Computed values

Formula, Symmetry, lab value, Functional, Result
LiZr2RhIrCuSn2, "P3m1, No. 156", -, Boltzmann equation in r2SCAN+rVV10, "r2SCAN BTE coherent share of κ_lat at 300 K 6.47 %; ⟨Γ/ω⟩ (phonon BTE, r2SCAN, 300 K) 2.35 %"
CsSnBi, P-4m2, -, Boltzmann equation in r2SCAN, "r2SCAN BTE coherent share of κ_lat at 300 K 16.99 %; r2SCAN Boltzmann-transport lattice thermal conductivity anisotropy (highest/lowest direction) at 300 K 1.13; lattice contribution to the thermal conductivity along the least conducting axis at 300 K, calculated by solving the BTE with the r²SCAN functional 0.20 W m-1 K-1; ⟨Γ/ω⟩ (phonon BTE, r2SCAN, 300 K) 5.81 %; r²SCAN-calculated mean κ_ph at 300 K 0.21 W m-1 K-1"
BiMgO3, "R3, No. 146", -, Boltzmann equation in r2SCAN, "r2SCAN BTE coherent share of κ_lat at 300 K 11.81 %; r2SCAN Boltzmann-transport lattice thermal conductivity anisotropy (highest/lowest direction) at 300 K 1.03; lattice contribution to the thermal conductivity along the least conducting axis at 300 K, calculated by solving the BTE with the r²SCAN functional 3.50 W m-1 K-1; ⟨Γ/ω⟩ (phonon BTE, r2SCAN, 300 K) 3.07 %; orientation-averaged phonon thermal conductivity at 300 K from r²SCAN Boltzmann transport calculations 3.54 W m-1 K-1"
Ge2SeS, "P-1, No. 2", -, Boltzmann equation in r2SCAN+rVV10, "r2SCAN BTE coherent share of κ_lat at 300 K 3.52 %; r2SCAN Boltzmann-transport lattice thermal conductivity anisotropy (highest/lowest direction) at 300 K 4.77; lattice contribution to the thermal conductivity along the least conducting axis at 300 K, calculated by solving the BTE with the r²SCAN functional 1.43 W m-1 K-1; ⟨Γ/ω⟩ (phonon BTE, r2SCAN, 300 K) 1.10 %; orientation-averaged phonon thermal conductivity at 300 K from r²SCAN Boltzmann transport calculations 3.89 W m-1 K-1"
Hg3CdTe4, "P-43m, No. 215", -, Boltzmann equation in r2SCAN+rVV10, "r2SCAN BTE coherent share of κ_lat at 300 K 14.77 %; ⟨Γ/ω⟩ (phonon BTE, r2SCAN, 300 K) 6.41 %"
laihunite (Fe3Si2O8), -, -, Boltzmann equation in r2SCAN, r2SCAN BTE coherent share of κ_lat at 300 K 7.90 %; average frequency-normalised phonon broadening at 300 K at the r2SCAN level 2.2 %
TiSn2O4, "P4_2/mbc, No. 135", -, Boltzmann equation in r2SCAN, "r2SCAN BTE coherent share of κ_lat at 300 K 17.00 %; r2SCAN Boltzmann-transport lattice thermal conductivity anisotropy (highest/lowest direction) at 300 K 2.68; lattice contribution to the thermal conductivity along the least conducting axis at 300 K, calculated by solving the BTE with the r²SCAN functional 2.14 W m-1 K-1; ⟨Γ/ω⟩ (phonon BTE, r2SCAN, 300 K) 5.70 %; r²SCAN-calculated mean κ_ph at 300 K 3.3 W m-1 K-1"
nadorite (PbSbO2Cl), -, -, Boltzmann equation in r2SCAN+rVV10, "r2SCAN BTE coherent share of κ_lat at 300 K 9.43 %; r2SCAN Boltzmann-transport lattice thermal conductivity anisotropy (highest/lowest direction) at 300 K 3.19; lattice contribution to the thermal conductivity along the least conducting axis at 300 K, calculated by solving the BTE with the r²SCAN functional 1.11 W m-1 K-1; ⟨Γ/ω⟩ (phonon BTE, r2SCAN, 300 K) 3.59 %; orientation-averaged phonon thermal conductivity at 300 K from r²SCAN Boltzmann transport calculations 2.30 W m-1 K-1"
KTiPSe5, "C2/m, No. 12", -, Boltzmann equation in r2SCAN, "r2SCAN BTE coherent share of κ_lat at 300 K 22.00 %; r2SCAN Boltzmann-transport lattice thermal conductivity anisotropy (highest/lowest direction) at 300 K 2.76; lattice contribution to the thermal conductivity along the least conducting axis at 300 K, calculated by solving the BTE with the r²SCAN functional 0.33 W m-1 K-1; ⟨Γ/ω⟩ (phonon BTE, r2SCAN, 300 K) 6.30 %; r²SCAN-calculated mean κ_ph at 300 K 0.55 W m-1 K-1"
Be2GeO4, P21/c, -, Boltzmann equation in r2SCAN, "r2SCAN BTE coherent share of κ_lat at 300 K 0.99 %; r2SCAN Boltzmann-transport lattice thermal conductivity anisotropy (highest/lowest direction) at 300 K 1.90; lattice contribution to the thermal conductivity along the least conducting axis at 300 K, calculated by solving the BTE with the r²SCAN functional 19.39 W m-1 K-1; ⟨Γ/ω⟩ (phonon BTE, r2SCAN, 300 K) 0.53 %; orientation-averaged phonon thermal conductivity at 300 K from r²SCAN Boltzmann transport calculations 28.16 W m-1 K-1"
kyanite (Al2SiO5), -, "thermal conductivity 14.16 W/(m K) (kyanite, 293 K)", Boltzmann equation in r2SCAN+rVV10, "r2SCAN BTE coherent share of κ_lat at 300 K 3.17 %; r2SCAN Boltzmann-transport lattice thermal conductivity anisotropy (highest/lowest direction) at 300 K 1.24; lattice contribution to the thermal conductivity along the least conducting axis at 300 K, calculated by solving the BTE with the r²SCAN functional 23.53 W m-1 K-1; ⟨Γ/ω⟩ (phonon BTE, r2SCAN, 300 K) 0.72 %; orientation-averaged phonon thermal conductivity at 300 K from r²SCAN Boltzmann transport calculations 25.60 W m-1 K-1; orientationally averaged lattice contribution to the thermal conductivity for a crystallite size of 20 nm at 300 K (vdW-corrected r2SCAN) 6.99 W m-1 K-1"
HfSiO4, I41/amd, "thermal conductivity 13.3 W/(m K) (polycrystal, 97.6% dense, 303 K, laser flash and hot disk)", Boltzmann equation in r2SCAN, r2SCAN BTE coherent share of κ_lat at 300 K 1.60 %; κ_ph anisotropy (most conductive over least conductive direction) at T = 300 K in r2SCAN 1.15; r2SCAN phonon thermal conductivity κ_ph in the direction of poorest heat conduction at 300 K 19.34 W m-1 K-1; average frequency-normalised phonon broadening at 300 K at the r2SCAN level 1.0 %; orientation-averaged phonon thermal conductivity at 300 K from r²SCAN Boltzmann transport calculations 20.31 W m-1 K-1
KZnCrO4F, P-1, -, Boltzmann equation in r2SCAN, "r2SCAN BTE coherent share of κ_lat at 300 K 26.43 %; r2SCAN Boltzmann-transport lattice thermal conductivity anisotropy (highest/lowest direction) at 300 K 1.35; lattice contribution to the thermal conductivity along the least conducting axis at 300 K, calculated by solving the BTE with the r²SCAN functional 1.52 W m-1 K-1; ⟨Γ/ω⟩ (phonon BTE, r2SCAN, 300 K) 4.41 %; r²SCAN-calculated mean κ_ph at 300 K 1.73 W m-1 K-1"
Ga2SbP, "I-42d, No. 122", -, Boltzmann equation in r2SCAN, "r2SCAN BTE coherent share of κ_lat at 300 K 0.50 %; r2SCAN Boltzmann-transport lattice thermal conductivity anisotropy (highest/lowest direction) at 300 K 1.12; lattice contribution to the thermal conductivity along the least conducting axis at 300 K, calculated by solving the BTE with the r²SCAN functional 25.44 W m-1 K-1; ⟨Γ/ω⟩ (phonon BTE, r2SCAN, 300 K) 0.50 %; r²SCAN-calculated mean κ_ph at 300 K 27.5 W m-1 K-1"
Zn2GeS4, "I-42m, No. 121", -, Boltzmann equation in r2SCAN, "r2SCAN BTE coherent share of κ_lat at 300 K 0.65 %; r2SCAN Boltzmann-transport lattice thermal conductivity anisotropy (highest/lowest direction) at 300 K 1.62; r2SCAN phonon thermal conductivity κ_ph in the direction of poorest heat conduction at 300 K 10.4 W m-1 K-1; ⟨Γ/ω⟩ (phonon BTE, r2SCAN, 300 K) 1.36 %; orientation-averaged phonon thermal conductivity at 300 K from r²SCAN Boltzmann transport calculations 12.52 W m-1 K-1"
Ba3In2O6, "I4/mmm, No. 139", -, Boltzmann equation in r2SCAN, "r2SCAN BTE coherent share of κ_lat at 300 K 15.31 %; r2SCAN Boltzmann-transport lattice thermal conductivity anisotropy (highest/lowest direction) at 300 K 1.38; lattice contribution to the thermal conductivity along the least conducting axis at 300 K, calculated by solving the BTE with the r²SCAN functional 1.89 W m-1 K-1; ⟨Γ/ω⟩ (phonon BTE, r2SCAN, 300 K) 5.58 %; r²SCAN-calculated mean κ_ph at 300 K 2.4 W m-1 K-1"